Calculated properties

Ca2FeO3I in P4/nmm by r2SCAN+U+rVV10 → largest local moment 3.76 Bohr magnetons, volume magnetization μ0M 0.00 T, energetic preference for ferromagnetism over the lowest-lying alternative ordering -205 meV per magnetic atom
cubic InN4Sc3 in Pm-3m, no. 221 by PET-OMAD-S (machine-learned potential) → bulk modulus B 198 GPa
cubic FeLu2S4 in Fd-3m, no. 227 by DFT (r2SCAN) → largest local moment 3.39 Bohr magnetons, volume magnetization μ0M 0.00 T, energetic preference for ferromagnetism over the lowest-lying alternative ordering -9 meV per magnetic atom
tetragonal Al5CuTi2 in P4/mmm, no. 123 by DFT (r2SCAN) → cell volume per atom 14.9 Å³/atom
rhombohedral CLa2Se in R-3m, no. 166 by hybrid DFT (HSE06) → computed E_gap 0.37 eV
KGaO2 in P212121 by DFT-PBEsol → PBEsol (∂P/∂T)_V at 300 K 3.05 MPa/K
tetragonal Al2Cl2HfO4 in I4/mmm, no. 139 by DFT (r2SCAN) → enthalpy of formation -2.90 eV/atom
6H-CSi, uniaxial strain ε = -0.8% along [0001] by DFT-PBEsol (remark: without LO-TO splitting) → highest phonon wavenumber at q = 0 (without LO–TO splitting) 943 cm^-1 [experimental value: unstrained CSi (3-layer polytype, F-43m): highest zone-centre phonon 795 cm⁻¹ (Raman)]
trigonal As2Mg2Sr in P-3m1, no. 164 by hybrid DFT (HSE06) → net spin moment 0.00 μB/atom
orthorhombic BrGaS in Pmmn, no. 59, 2D form, 1-layer slab by PET-OMat-S+D3(BJ) (machine-learned potential) → cleaving energy 0.25 J/m2
Li2CdSiTe4 in I-4, +6.75% shear strain between [100] and [001] by DFT-PBE → computed E_gap 1.46 eV
orthorhombic AgI4MgRb in I222, no. 23 by r2SCAN+rVV10 → crystallographic density Dx 4.29 g/cm^3, atomization energy per atom 2.74 eV/atom
cubic CsK2P in Fm-3m, no. 225 by AM05 → electron effective mass 0.16 m_e
beta-Ga2Se3 in Cc, (010) surface, 18.0 Å film by HSE06@PBE → CBM depth below vacuum 3.99 eV
MgAl2H8 in P2 by vdW-DF-cx → cell volume per atom 9.9 Å³/atom
tetragonal C3HfZr2 in I4/mmm, no. 139 by DFT (LDA) → electronic density of states near the Fermi level (within about 0.2 eV) 0.139 states/eV per atom
monoclinic C4CaO4 in C2/c, no. 15 by DFT (r2SCAN) → computed Eg^dir 3.10 eV
B2 IrSc, compare: elements by BEEF-vdW → DFT formation energy E_form (BEEF-vdW) -1.047 eV/atom, formation energy uncertainty from the BEEF-vdW ensemble 0.164 eV/atom [experimental value: formation enthalpy -179.4 kJ/mol, or -0.9297 eV/atom (powder, direct synthesis calorimetry)]
cubic Li8O3Te in Pm-3m, no. 221 by DFT-PBEsol → electron effective mass 0.54 m_e
orthorhombic LuMg2Rh in Cmcm, no. 63 by DFT (r2SCAN) → cell volume per atom 20.6 Å³/atom
TiNb2O7 in C2/m by DFT (r2SCAN) → enthalpy of formation -3.00 eV/atom
Cr3Si-type Mo3Si by DFT (LDA) → electronic density of states near the Fermi level (within about 0.2 eV) 0.489 states/eV per atom
tetragonal Al4CuPt in I422, no. 97 by WC (remark: doubtful) → electronic density of states near the Fermi level (within about 0.2 eV) 0.395 states/eV per atom
tetragonal BaMn2Sb2 in I4/mmm, no. 139 by DFT-PBEsol → cell volume per atom 25.3 Å³/atom